Computed values

compound & space group & system & method & remark & result & measured \\
\hline
orthorhombic BaLa₂S₄ (barium lanthanum sulfide) & Pnma, no. 62 & at 300 K & r²SCAN+rVV10 & - & a-axis lattice thermal conductivity 1.5 W/(m K); κL,b 3.0 W/(m K); lattice thermal conductivity κl in the c direction 1.6 W/(m K) & - \\
SrCrAsO6 & P312 & at 600 K & r²SCAN+U & - & a-axis lattice thermal conductivity 3.0 W/(m K); κL,b 3.0 W/(m K); lattice thermal conductivity κl in the c direction 1.8 W/(m K) & - \\
hexagonal tungsten diselenide (WSe₂) & P6₃mc, no. 186 & at 300 K & r²SCAN+rVV10 & - & a-axis lattice thermal conductivity 57 W/(m K); κL,b 57 W/(m K); lattice thermal conductivity κl in the c direction 1.5 W/(m K) & WSe2 (P63/mmc): thermal conductivity = 2.45 W/(m K) (along c, 295 K, time-domain thermoreflectance); WSe2 (phase not stated): thermal conductivity = 40 W/(m K) (in the basal plane, 298 K, two-dimensional sample) \\
monoclinic CuTi₂O₁₀P₂ & P2₁/c, no. 14 & at 600 K & r2SCAN & - & a-axis lattice thermal conductivity 2.3 W/(m K); κL,b 2.5 W/(m K); lattice thermal conductivity κl in the c direction 2.0 W/(m K) & - \\
2H-tungsten disulfide & P6₃/mmc, no. 194 & at 300 K & r²SCAN+rVV10 & - & a-axis lattice thermal conductivity 200 W/(m K); κL,b 200 W/(m K); lattice thermal conductivity κl in the c direction 1.9 W/(m K) & thermal conductivity = 124 W/(m K) (in the basal plane, 295 K), thermal conductivity = 2.9 W/(m K) (along c, 295 K, frequency-domain thermoreflectance) \\
Mg2Al3TiS8 & R-3m & at 300 K & r2SCAN & - & a-axis lattice thermal conductivity 7.5 W/(m K); κL,b 7.5 W/(m K); lattice thermal conductivity κl in the c direction 7.4 W/(m K) & - \\
scheelite-type BiLiF₄ & - & at 300 K & r2SCAN & - & a-axis lattice thermal conductivity 2.0 W/(m K); κL,b 2.0 W/(m K); lattice thermal conductivity κl in the c direction 2.3 W/(m K) & - \\
SrGe2O5 & Cmce & at 600 K & r2SCAN & - & lattice thermal conductivity 1.8 W/(m K); monoisotopic lattice thermal conductivity 1.9 W/(m K); lattice thermal conductivity including grain-boundary scattering (100 nm grains) 1.7 W/(m K); lattice thermal diffusivity 0.56 mm²/s; CV per unit volume 3.31 MJ/(m³ K); heat-capacity-weighted phonon–phonon linewidth in per cent of frequency 5.9 & - \\
tetragonal Hf₂ZrNi₄Bi₄ intermetallic & I4̄2m, no. 121 & at 600 K & r2SCAN & - & lattice thermal conductivity 3.5 W/(m K); monoisotopic lattice thermal conductivity 3.5 W/(m K); lattice thermal conductivity including grain-boundary scattering (100 nm grains) 2.3 W/(m K); lattice thermal diffusivity 1.8 mm²/s; CV per unit volume 1.93 MJ/(m³ K); heat-capacity-weighted phonon–phonon linewidth in per cent of frequency 1.5 & - \\
paracelsian (barium aluminosilicate) & - & at 300 K & r2SCAN & - & a-axis lattice thermal conductivity 3.7 W/(m K); κL,b 3.2 W/(m K); lattice thermal conductivity κl in the c direction 3.6 W/(m K) & BaAl2Si2O8 (celsian, C2/c): thermal conductivity = 1.42 W/(m K) (bulk average, natural mineral, from water-saturated powder, needle probe) \\
monoclinic Sr₂SiTe₂S₂ & P2₁/m, no. 11 & at 600 K & r²SCAN+rVV10 & - & lattice thermal conductivity 0.61 W/(m K); monoisotopic lattice thermal conductivity 0.61 W/(m K); lattice thermal conductivity including grain-boundary scattering (100 nm grains) 0.53 W/(m K); lattice thermal diffusivity 0.42 mm²/s; CV per unit volume 1.43 MJ/(m³ K); heat-capacity-weighted phonon–phonon linewidth in per cent of frequency 7.1 & - \\
orthorhombic MoPO₄ & Cmcm, no. 63 & at 300 K & r²SCAN+U & - & lattice thermal conductivity 25 W/(m K); monoisotopic lattice thermal conductivity 26 W/(m K); lattice thermal conductivity including grain-boundary scattering (100 nm grains) 12 W/(m K); lattice thermal diffusivity 11 mm²/s; CV per unit volume 2.27 MJ/(m³ K); heat-capacity-weighted phonon–phonon linewidth in per cent of frequency 0.93 & - \\
triclinic Y₃BiO₇ (yttrium bismuth oxide) & P1̄, no. 2 & at 600 K & r2SCAN & - & a-axis lattice thermal conductivity 1.9 W/(m K); κL,b 1.9 W/(m K); lattice thermal conductivity κl in the c direction 2.1 W/(m K) & - \\
triclinic Sr₂CrN₃ (strontium chromium nitride) & P1̄, no. 2 & at 600 K & r2SCAN & - & lattice thermal conductivity 2.3 W/(m K); monoisotopic lattice thermal conductivity 2.3 W/(m K); lattice thermal conductivity including grain-boundary scattering (100 nm grains) 1.9 W/(m K); lattice thermal diffusivity 0.93 mm²/s; CV per unit volume 2.46 MJ/(m³ K); heat-capacity-weighted phonon–phonon linewidth in per cent of frequency 4.1 & - \\
orthorhombic ordered Cd₀.₅Zn₀.₅O & Pmn2₁, no. 31 & at 300 K & r2SCAN & - & lattice thermal conductivity 10 W/(m K); monoisotopic lattice thermal conductivity 11 W/(m K); lattice thermal conductivity including grain-boundary scattering (100 nm grains) 6.7 W/(m K); lattice thermal diffusivity 4.1 mm²/s; CV per unit volume 2.49 MJ/(m³ K); heat-capacity-weighted phonon–phonon linewidth in per cent of frequency 1.2 & - \\
M-europium orthotantalate & - & at 300 K & r2SCAN & - & a-axis lattice thermal conductivity 6.3 W/(m K); κL,b 4.5 W/(m K); lattice thermal conductivity κl in the c direction 6.4 W/(m K) & - \\
orthorhombic potassium tetrabromoaluminate (KAlBr₄) & Pnna, no. 52 & at 300 K & r²SCAN+rVV10 & - & lattice thermal conductivity 0.36 W/(m K); monoisotopic lattice thermal conductivity 0.36 W/(m K); lattice thermal conductivity including grain-boundary scattering (100 nm grains) 0.34 W/(m K); lattice thermal diffusivity 0.30 mm²/s; CV per unit volume 1.20 MJ/(m³ K); heat-capacity-weighted phonon–phonon linewidth in per cent of frequency 6.4 & - \\
orthorhombic MoIn₂SbO₈ & Cmmm, no. 65 & at 600 K & r²SCAN+U & - & a-axis lattice thermal conductivity 11 W/(m K); κL,b 6.8 W/(m K); lattice thermal conductivity κl in the c direction 14 W/(m K) & - \\
CrSBr & Pmmn & at 300 K & r²SCAN+rVV10 & - & a-axis lattice thermal conductivity 20 W/(m K); κL,b 9.9 W/(m K); lattice thermal conductivity κl in the c direction 0.96 W/(m K) & - \\
trigonal MnBaAsO₆ & P312, no. 149 & at 300 K & r²SCAN+U & metallic, and in good metals electrons carry most of the heat; the lattice part leaves out scattering by electrons, so may be too high & a-axis lattice thermal conductivity 5.0 W/(m K); κL,b 5.0 W/(m K); lattice thermal conductivity κl in the c direction 3.2 W/(m K) & - \\
SrYCuS3 & P21/m & at 300 K & r2SCAN & - & lattice thermal conductivity 2.3 W/(m K); monoisotopic lattice thermal conductivity 2.3 W/(m K); lattice thermal conductivity including grain-boundary scattering (100 nm grains) 1.7 W/(m K); lattice thermal diffusivity 1.4 mm²/s; CV per unit volume 1.70 MJ/(m³ K); heat-capacity-weighted phonon–phonon linewidth in per cent of frequency 3.7 & - \\
orthorhombic titanium oxybromide (TiOBr) & Pmmn, no. 59 & at 300 K & r²SCAN+U+rVV10 & - & lattice thermal conductivity 9.4 W/(m K); monoisotopic lattice thermal conductivity 9.6 W/(m K); lattice thermal conductivity including grain-boundary scattering (100 nm grains) 6.6 W/(m K); lattice thermal diffusivity 5.0 mm²/s; CV per unit volume 1.87 MJ/(m³ K); heat-capacity-weighted phonon–phonon linewidth in per cent of frequency 1.8 & - \\
trigonal AlSiSe₃ & P3̄1m, no. 162 & at 300 K & r²SCAN+rVV10 & - & lattice thermal conductivity 7.8 W/(m K); monoisotopic lattice thermal conductivity 8.0 W/(m K); lattice thermal conductivity including grain-boundary scattering (100 nm grains) 4.8 W/(m K); lattice thermal diffusivity 4.8 mm²/s; CV per unit volume 1.63 MJ/(m³ K); heat-capacity-weighted phonon–phonon linewidth in per cent of frequency 1.9 & - \\
monoclinic barium hexaselenohypodiphosphate (Ba₂P₂Se₆) & P2₁/c, no. 14 & at 300 K & r²SCAN+rVV10 & - & lattice thermal conductivity 1.0 W/(m K); monoisotopic lattice thermal conductivity 1.0 W/(m K); lattice thermal conductivity including grain-boundary scattering (100 nm grains) 0.75 W/(m K); lattice thermal diffusivity 0.77 mm²/s; CV per unit volume 1.33 MJ/(m³ K); heat-capacity-weighted phonon–phonon linewidth in per cent of frequency 2.4 & - \\
wurtzite InP & P63mc & at 600 K & r²SCAN+rVV10 & - & a-axis lattice thermal conductivity 21 W/(m K); κL,b 21 W/(m K); lattice thermal conductivity κl in the c direction 22 W/(m K) & - \\
tetragonal La₂ReO₅ (lanthanum rhenium oxide) & I4/m, no. 87 & at 600 K & r2SCAN & - & lattice thermal conductivity 3.2 W/(m K); monoisotopic lattice thermal conductivity 3.2 W/(m K); lattice thermal conductivity including grain-boundary scattering (100 nm grains) 2.4 W/(m K); lattice thermal diffusivity 1.2 mm²/s; CV per unit volume 2.59 MJ/(m³ K); heat-capacity-weighted phonon–phonon linewidth in per cent of frequency 5.8 & - \\